DFT results

We ran r2SCAN on Y5AgAl4 [P4/mmm] and found that its interband ε2 (0.5 eV) is 34, its interband ε2 (0.75 eV) is 24, its interband ε2 (1 eV) is 28, its interband ε2 (1.25 eV) is 26, its interband ε2 (1.5 eV) is 35 and its interband ε2 (2 eV) is 27. We ran r2SCAN on Hf2CrPd [P4/mmm] and found that its reflectance (450 nm) is 48 %, its reflectance (550 nm) is 52 %, its reflectance (633 nm) is 55 % and its reflectance (650 nm) is 55 %. When CsTlAsH [P3m1] is calculated with r2SCAN+rVV10, the electrons per atom (filled shells, Cs 5p) is 5.9, the band centre from the valence band top (filled shells, Cs 5p) is -9.03 eV, the electrons per atom (filled shells, Tl 6s) is 1.7, the band centre from the valence band top (filled shells, Tl 6s) is -5.18 eV, the electrons per atom (filled shells, Tl 6p) is 1.6 and the electrons per atom (filled shells, As 4s) is 1.6. When Zr₃NiRhAuAl₃ [P-6] is calculated with r2SCAN, the bulk modulus is 150 GPa. When the (110) surface of Nb2IrPd [P4/mmm] (4.0 Å film) is calculated with PBEsol (remark: doubtful), the density of states within about 0.2 eV of the Fermi level is 1.235 states/eV per atom. When Ba₂In₁₅Sn₂ [R-3m] is calculated with r2SCAN, the plasma frequency is 3.97 eV, the rms Fermi velocity is 6.75 ×10⁵ m/s, the resistivity times mean free path is 22.5 ×10⁻¹⁶ Ω m², the lowest plasma frequency is 3.94 eV, the highest plasma frequency is 4.04 eV and the resistivity times mean free path along best axis is 22.3 ×10⁻¹⁶ Ω m². When Sn₄PSe₃ [I4/mmm] is calculated with EV93, the density of states within about 0.2 eV of the Fermi level is 0.378 states/eV per atom. We ran r2SCAN on X1-lutetium monosilicate (temp. 300 K) and found that its lattice thermal conductivity (a) is 3.0 W/(m K), its lattice thermal conductivity (b) is 4.7 W/(m K) and its lattice thermal conductivity (c) is 3.8 W/(m K). When Lu2SiO5 (monoclinic C, C2/c) is measured, the thermal conductivity is 5.3 W/(m K) (single crystal). When Hf₄MoIn₃ [P4/mmm] is calculated with r2SCAN, the interband ε2 (0.5 eV) is 41, the interband ε2 (0.75 eV) is 31, the interband ε2 (1 eV) is 34, the interband ε2 (1.25 eV) is 28, the interband ε2 (1.5 eV) is 28 and the interband ε2 (2 eV) is 26. When a neutral Al-on-Ru antisite in MoRu4Al3 [P4/mmm] (32-atom cell, from the pure elements) is calculated with r2SCAN, the formation energy is 0.9 eV. When Ba8Rh2Au [C2/m] is calculated with r2SCAN+rVV10, the states at the Fermi level is 0.60 per eV per atom. We ran r2SCAN on Al2B3N5 [I-4m2] and found that its volume is 8 Å³ per atom. When Ba4TeSe3 [Pmmm] (at 600 K) is calculated with r2SCAN+rVV10, the lattice thermal conductivity (a) is 2.2 W/(m K), the lattice thermal conductivity (b) is 2.2 W/(m K) and the lattice thermal conductivity (c) is 2.1 W/(m K). We ran r2SCAN+rVV10 on RbCrP₂Se₄S₃ [C2] and found that its volume is 26 Å³ per atom. When Li₄FeVTe₂O₁₂ [P1] is calculated with r2SCAN+U shifted to the HSE06 gap, the onset of direct absorption at 1 per μm is 2.92 eV, the computed onset above band gap is 0.19 eV, the onset of direct absorption at 10 per μm is 3.38 eV, the direct absorption at 589 nm is 0.00 per μm and the efficiency of an ideal solar cell 0.5 μm thick by direct absorption is 5.5 %. When C₆ON₄ [P2₁/c] is calculated with r2SCAN+rVV10 shifted to the HSE06 gap, the onset of direct absorption at 1 per μm is 5.94 eV, the computed onset above band gap is 0.13 eV, the onset of direct absorption at 10 per μm is 6.01 eV, the direct absorption at 589 nm is 0.00 per μm and the efficiency of an ideal solar cell 0.5 μm thick by direct absorption is 0.0 %. We ran r2SCAN+U on Bi₆Zn₃Fe₄O₂₄ [P-1] and found that its formation energy is -1.2 eV per atom. When LiTiI₄ [P2/m] is calculated with r2SCAN+U+rVV10, the hole mass (along b) is 1.5 m_e, the hole mass (at 23° from c) is 2.4 m_e and the hole mass (at 20° from [101]) is 5.0 m_e. When NaLiCd2F6 [R3] is calculated with r2SCAN, the volume is 13 Å³ per atom. We ran r2SCAN on FeNi₃ [Imm2] and found that its volume is 11 Å³ per atom. In experiments on FeNi3 (Pm-3m), the volume is 11.14 Å³/atom (diffraction). When the O self-interstitial in C-type yttrium sesquioxide is calculated with DD-RSH-CAM (remark: further charges may be stable), the transition level above valence band (+1/0) is 1.83 eV, the transition level below conduction band (+1/0) is 5.23 eV, the transition level above valence band (0/-2) is 3.09 eV and the transition level below conduction band (0/-2) is 3.96 eV. When hexagonal NbN(10-10) on tetragonal CuPN₂(101), lattice match 2 is calculated with r2SCAN+rVV10 (remark: this method failed a lab check: work of separation), the work of separation is 1.64 J/m². We ran HSE06+D3 on Cs₂Hg₆S₇ [P4₂nm] and found that its computed band gap is 1.6 eV. When Cs2Hg6S7 (P42nm) is measured, the band gap is 1.63 eV (single crystal, direct, undoped). We ran r2SCAN with HSE06 band edges on the TiSb₂/3C-SiC(100) contact (remark: this method failed its lab check) and found that its electron barrier is 0.50 eV and its hole barrier is 1.72 eV. We ran r2SCAN on nordenskiöldine (CaSn(BO₃)₂) and found that its percent change of axes for 1 percent of volume (a) is 0.19 and its percent change of axes for 1 percent of volume (c) is 0.62. We ran PBEsol on ε-Bi2O3 [Pccn] and found that its hole mass (harmonic mean over directions) is 0.783 m_e. We ran r2SCAN+rVV10 on MoTeSe [P-6m2] and found that its bulk modulus is 45 GPa. When a dilute Si solute in 4H-BaRuO3 [P63/mmc] is calculated with r2SCAN (remark: it replaces Ru; with a chemical potential of -1.73 eV for the replaced atom), the heat of solution from its element is -6.19 eV. We ran r2SCAN+SOC on Ca2Rh3O8 [C2/m] and found that its magnetic anisotropy constant is 3.43 MJ/m³ and its magnetic anisotropy energy is 1.2 meV per magnetic atom. We ran r2SCAN+rVV10 on the (001) surface plane of ordered Sb₂Se₂.₆₂₅S₀.₃₇₅ [P-1] (terminated by 3 Se, with S and 4 Sb beneath and, on the other side, terminated by 4 Se, with 4 Sb beneath) and found that its mean surface energy is 0.21 J/m² and its mean tensile surface stress averaged over directions is 0.2 N/m. We ran r2SCAN with HSE06 band edges on a vacancy on the Ge sublattice in BeGeN₂ [Pna2₁] (in equilibrium with the competing phases the host would decompose into) (remark: further charges may be stable) and found that its formation energy with Fermi level at valence band top (charge +4) is 3.25 eV, its formation energy with Fermi level at valence band top (charge +3) is 3.57 eV, its formation energy with Fermi level at valence band top (charge +2) is 4.20 eV, its formation energy with Fermi level at valence band top (charge +1) is 5.55 eV, its formation energy with Fermi level at valence band top (charge 0) is 7.38 eV and its formation energy with Fermi level at valence band top (charge -1) is 9.15 eV. We ran r2SCAN+rVV10 on W₂MoS₆ [P3m1] and found that its electron effective mass is 0.72 electron masses.